Simulation summary

Y₃RuO₇ (C222₁), Ru 3d, reference: ruthenium, in space group 194 / r2SCAN / initial-state shift 1.26 eV
ScInNb₂O₈ (P2), 1/1 superlattice / PBEsol / ε∞ (isotropic average) 5.993 / long-wavelength refractive index n∞ averaged over polarisation directions 2.448
Re3S4Cl (P21/c) / r2SCAN shifted to the HSE06 gap / calculated blueshift of the absorption onset from the bandgap 0.09 eV / direct-transition absorption onset at α = 10 × 10⁴ cm⁻¹ 3.05 eV / absorption coefficient at 589 nm from direct transitions 0.00 per μm / ideal PCE at 0.5 μm absorber thickness (direct transitions only) 10.1 %
Sn₂Pt₂S₅Se₃ (Pm), neutral Se vacancy (V_Se) (site 2 of 3), supercell of 24 atoms / evGW0@r2SCAN / calculated largest gap near EF 0.806 eV / calculated energy separation between the highest filled and lowest empty states 0.806 eV
TaB₂ (10-12)/CuPN₂ (101) / r2SCAN+rVV10 / closest atomic contact across the interface 1.98 Å / interface dipole -0.759 eV
Li2AgNp3S8 (R3m) / r2SCAN shifted to the HSE06 gap / ordinary refractive index at 589 nm 2.83 / refractive index along the c axis at 589 nm 2.63
Ni₂ZnSb (Fm-3m) / r2SCAN / shear modulus G 29 GPa / elastic modulus (E) 82 GPa
NaO (0001)/InS (101) / r2SCAN+rVV10 / work of interfacial separation 0.97 J/m^2 / closest atomic contact across the interface 2.17 Å / interface dipole -1.67 eV
Ti₂NbC₂ (C2/c) / r2SCAN / shear modulus G 128 GPa / elastic modulus (E) 316 GPa / Poisson's ratio 0.23 / density ρ 5.63 g cm⁻³ / inverse volume compressibility 192 GPa / universal elastic anisotropy index 0.39
TiNi₅As (P4/mmm) / PET-OMat-S (machine-learned potential) / elastic constant C44 90.21 GPa / isotropic Poisson ratio (VRH) 0.321 / polycrystalline longitudinal sound velocity 5.775 km/s / transverse elastic wave velocity in the polycrystal 2.964 km/s / θD from the mean sound velocity 426.3 K
La₁₂InSi₆ (Im-3) / r2SCAN / n(La 5d) per atom summed over filled states 2.1 / occupied La 5d band center relative to the Fermi level -1.49 eV / n(La 4f) per atom summed over filled states 0.1 / occupied La 4f band center relative to the Fermi level -1.34 eV / n(In 5s) per atom summed over filled states 1.3 / occupied In 5s band center relative to the Fermi level -5.06 eV
Ga₂SnO₄ (Ama2) / r2SCAN / maximum phonon frequency 826 cm-1 / highest zone-centre LO frequency 826 cm-1 / average phonon frequency 343 cm-1 / Debye temp. (from avg. phonon frequency) 658 K / largest gap in the phonon spectrum 73 cm-1 / ZPE 63.8 meV atom⁻¹
CrFeH (Pmma), (100) plane strained biaxially by +1.5% / PBEsol / volume per atom 8 Å³ per atom
amorphous Si75Zr25 oxynitride with 62% N / r2SCAN+rVV10 (remark: a learned potential made the glass) / amorphous limit of thermal conductivity (Cahill–Pohl) at 300 K 1.3 W/m-K / Cahill minimum lattice thermal conductivity κ_min at high temperature 1.7 W/m-K / speed of sound (longitudinal) 7.67 km/s / shear wave velocity 4.28 km/s
Pnma CoB(001) on P-3m1 Ba5Nb4O15(0001) / r2SCAN+rVV10 (remark: this method failed a lab check: work of separation) / work of interfacial separation 1.39 J/m^2
Ti₃Rh₂IrGa₃ (P-62m) / r2SCAN / resistivity × MFP, worst axis 51.3 ×10⁻¹⁶ Ω m²
MoSBr (F-43m), calculated at 600 K / r2SCAN / 50% thermal conductivity accumulation frequency at 100 nm grain size 58 cm-1 / 90% thermal conductivity accumulation frequency at 100 nm grain size 98 cm-1
C₁₂H₁₀CuIN₆ (P-1) / r2SCAN+rVV10 / electron effective mass m* 3.60 m₀
YO2 (P42/mnm) / PBEsol / electronic density of states near the Fermi level (within about 0.2 eV) 1.731 states/eV per atom
CaAu₅In (I-4m2) / r2SCAN / interband ε2 at 3 eV 7.5 / interband ε2 at 5 eV 4.7
SnMgSeTe (P63mc) / r2SCAN+rVV10 / ΔEf -0.7 eV per atom
Na₄CoO₃ (Cc) / r2SCAN+U, with HSE06's ε∞ / low-frequency dielectric constant 9
SiAlGeOx glass (Si:Al:Ge = 52:28:20) / r2SCAN+rVV10 (remark: a learned potential made the glass) / harmonic lattice specific heat CV at 500 K 0.868 J/g·K / harmonic lattice specific heat CV at 600 K 0.919 J/g·K
rhombohedral Bi2Te3 (R-3m) / RPBE (remark: it relaxed far from the starting structure; from a calculation that gave no moduli) / elastic constant C11 39.6 GPa / elastic constant C12 9.0 GPa / elastic constant C13 0.4 GPa / elastic constant C33 1.4 GPa / elastic constant C44 0.0 GPa / elastic constant C66 15.3 GPa [expt.: C11 68.47 GPa (single crystal, 300 K, sound velocity), C12 21.77 GPa (single crystal, 300 K), C13 27 GPa (280 K, ultrasound), C33 47.68 GPa (single crystal, 300 K, sound velocity), C44 27.4 GPa (at room temperature, on a single crystal), C66 23.35 GPa (single crystal, 300 K, sound velocity)]
BaPt2Si4 (I4/mmm) / r2SCAN / volume per atom 21 Å³ per atom
Pd₉Al₂Sn (P4/mmm) / r2SCAN / σ_abs/V for a small spherical nanoparticle in water at λ = 400–700 nm 13 μm²/μm³ / σ_abs/V for a small spherical nanoparticle in water at λ = 700–1350 nm 4.0 μm²/μm³
Pm-3n V3Sn(111) on Fm-3m CeO2(111) / r2SCAN+rVV10 / closest atomic contact across the interface 1.81 Å / interface dipole -0.52 eV
As₂S₀.₇₅Se₂.₂₅ (P2₁/c), random-alloy phase / r2SCAN+rVV10 / alloy formation energy relative to the end members 2.6 meV atom⁻¹ / enthalpic interaction parameter 0.023 eV per shared site / density ρ 4.57 g cm⁻³ / volume expansion relative to Vegard's rule 0.2 %
CuInCr₄S₈ (F-43m) / r2SCAN / F_vib(50 K) 45 meV atom⁻¹ / F_vib(100 K) 43 meV atom⁻¹ / F_vib(200 K) 31 meV atom⁻¹ / F_vib(298 K) 9 meV atom⁻¹ / F_vib(600 K) -97 meV atom⁻¹ / F_vib(1000 K) -297 meV atom⁻¹
CrPd₂Pt₉ (P4/mmm) / r2SCAN / stiffness matrix element C11 319 GPa / stiffness matrix element C12 211 GPa / stiffness matrix element C13 206 GPa / stiffness matrix element C33 322 GPa / stiffness matrix element C44 82.0 GPa / stiffness matrix element C66 93.7 GPa
C₂₆H₃₆Cd₂N₂Se₆ (P-1) / r2SCAN+rVV10 / n(C 2p) per atom summed over filled states 2.9 / carbon 2p band centre (filled states only, valence band top at zero) -5.99 eV / n(Se 4p) per atom summed over filled states 4.5 / selenium 4p band centre (filled states only, valence band top at zero) -2.18 eV
SrMgCu (P-62m) / r2SCAN / DOS(EF) 0.68 per eV per atom